compound  space group  case  theory  result  observed
CrB2  P6_3/mmc  -  PBEsol+DMFT  electronic heat capacity coefficient 3.291 mJ/(mol K²)  CrB2 (P6/mmm): Sommerfeld coefficient = 13.59 mJ/(mol K²)
Mg2NiSi2  C2/m  -  r2SCAN  convex hull distance ΔE_hull 26 meV per atom; atomization energy per atom 3.78 eV/atom; electronic DOS g(E_F) 0.29 per eV per atom; bare Sommerfeld coefficient 3.45 mJ/(mol K²); crystal density 3.45 g/cm3  -
VW2CN2  Amm2  fixed NbW2CN2 cell  PBEsol+DMFT  electronic heat capacity coefficient 6.852 mJ/(mol K²)  -
TaNbGe  Fmmm  on the lattice of TaNbSi  PBEsol+DMFT  electronic heat capacity coefficient 4.752 mJ/(mol K²)  -
Sc2Ru5AlB2  P4/mbm  -  r2SCAN  convex hull distance ΔE_hull 0.0 meV per atom; atomization energy per atom 6.19 eV/atom; electronic DOS g(E_F) 0.78 per eV per atom; bare Sommerfeld coefficient 18.4 mJ/(mol K²); crystal density 8.19 g/cm3  -
RuCo5Cu2  Immm  -  PBEsol+DMFT  electronic heat capacity coefficient 133.04 mJ/(mol K²)  -
BaCoSi  P4/nmm  -  PBEsol+DMFT  electronic heat capacity coefficient 6.123 mJ/(mol K²)  -
Hf3Ru4In  R-3m  -  r2SCAN  convex hull distance ΔE_hull 0.0 meV per atom; atomization energy per atom 6.55 eV/atom; electronic DOS g(E_F) 0.46 per eV per atom; bare Sommerfeld coefficient 8.72 mJ/(mol K²); crystal density 13.14 g/cm3; DFT+SOC formation energy -0.721 eV/atom  -
Ni3Al3Ga  R-3m  -  PBEsol+DMFT  electronic heat capacity coefficient 7.567 mJ/(mol K²)  -
KF  P6_3/mmc  -  r2SCAN, harmonic, at constant volume  harmonic heat capacity C_V at 298 K (r2SCAN) 47.0 J/(mol K)  KF (Fm-3m): heat capacity = 11.73 cal/(mol K) (298 K)
La2ZnGe3  Pmm2  -  r2SCAN  convex hull distance ΔE_hull 22 meV per atom; atomization energy per atom 4.27 eV/atom; electronic DOS g(E_F) 0.31 per eV per atom; bare Sommerfeld coefficient 4.38 mJ/(mol K²); crystal density 6.67 g/cm3  -
Sc4V2O9  P-3c1  -  r2SCAN+U  heat capacity at 50 K and constant volume 21 J/(mol K); heat capacity at 100 K and constant volume 93 J/(mol K); heat capacity at 200 K and constant volume 222 J/(mol K); heat capacity at 298 K and constant volume 288 J/(mol K); heat capacity at 600 K and constant volume 348 J/(mol K); heat capacity at 1000 K and constant volume 364 J/(mol K)  -
PtO2(O2)  C2/m  -  r2SCAN+rVV10  S_vib(50 K) 19.5 J/(mol K); S_vib(100 K) 49.0 J/(mol K); S_vib(200 K) 93.5 J/(mol K); S_vib(298 K) 127.5 J/(mol K); S_vib(600 K) 199.5 J/(mol K); S_vib(1000 K) 259.0 J/(mol K)  -
Ti6PdSn  Pm-3  -  r2SCAN  lowest zone-center optical phonon frequency (negative if imaginary) 122.1 1/cm; average linear CTE at room temperature 9.803 ppm/°C; average Grüneisen parameter at room temperature 1.646; C_p(300 K) 194.72 J/(mol K); entropy at 298.15 K 248.80 J/(mol K)  -
Ag3Sn  Pm-3m  -  r2SCAN  average linear CTE at room temperature 23.52 ppm/°C; average Grüneisen parameter at room temperature 2.901; C_p(300 K) 105.00 J/(mol K); entropy at 298.15 K 190.68 J/(mol K)  Ag3Sn (Pmmn): linear thermal expansion coefficient = 21 10⁻⁶/K (298 to 333 K), standard entropy = 187.5 J/(mol K) (298.15 K, solid-state EMF at 327-427 K)
A15 Nb3Sb  -  pressurized to 4 GPa  PET-OMAD-S (machine-learned potential)  lowest zone-center optical phonon frequency (negative if imaginary) 112.3 1/cm; average linear CTE at room temperature 7.635 ppm/°C; average Grüneisen parameter at room temperature 1.884; C_p(300 K) 95.48 J/(mol K); entropy at 298.15 K 127.64 J/(mol K)  Nb0.75Sb0.25 (alloy, Pm-3n) at ambient pressure: heat capacity = 24.45 J/(mol K) (300 K, heat-pulse calorimetry)
Ag6AuGa  P4/mmm  -  r2SCAN  convex hull distance ΔE_hull 39 meV per atom; atomization energy per atom 2.95 eV/atom; electronic DOS g(E_F) 0.25 per eV per atom; bare Sommerfeld coefficient 4.64 mJ/(mol K²); crystal density 11.07 g/cm3; DFT+SOC formation energy -0.019 eV/atom  -
Mg2Cd2TeSe3  C2  -  r2SCAN+rVV10  S_vib(50 K) 55.2 J/(mol K); S_vib(100 K) 128.0 J/(mol K); S_vib(200 K) 237.6 J/(mol K); S_vib(298 K) 311.2 J/(mol K); S_vib(600 K) 446.4 J/(mol K); S_vib(1000 K) 547.2 J/(mol K)  -
Hf3AsN3  C2/m  -  r2SCAN, harmonic, at constant volume  harmonic heat capacity C_V at 298 K (r2SCAN) 140.0 J/(mol K)  -
Ca3Ag2Ga2  Pbcm  -  r2SCAN  convex hull distance ΔE_hull 23 meV per atom; atomization energy per atom 2.94 eV/atom; electronic DOS g(E_F) 0.47 per eV per atom; bare Sommerfeld coefficient 7.84 mJ/(mol K²); crystal density 4.67 g/cm3  -
In2Ga5Sn2  C2/m  -  r2SCAN  convex hull distance ΔE_hull 108 meV per atom; atomization energy per atom 2.73 eV/atom; electronic DOS g(E_F) 0.39 per eV per atom; bare Sommerfeld coefficient 8.19 mJ/(mol K²); crystal density 6.76 g/cm3; DFT+SOC formation energy 0.110 eV/atom  -
La4HfAs5  I4  -  r2SCAN+rVV10  convex hull distance ΔE_hull 60 meV per atom; atomization energy per atom 5.53 eV/atom; electronic DOS g(E_F) 0.23 per eV per atom; bare Sommerfeld coefficient 5.5 mJ/(mol K²); crystal density 6.79 g/cm3; DFT+SOC formation energy -1.644 eV/atom  -
CuHf3N4  Pm-3m  -  PBEsol  lowest zone-center optical phonon frequency (negative if imaginary) 88.68 1/cm; average linear CTE at room temperature 7.462 ppm/°C; average Grüneisen parameter at room temperature 2.017; C_p(300 K) 163.84 J/(mol K); entropy at 298.15 K 187.84 J/(mol K)  -
In2CuGeO5  P3m1  -  PBEsol+DMFT  electronic heat capacity coefficient 5.670 mJ/(mol K²)  -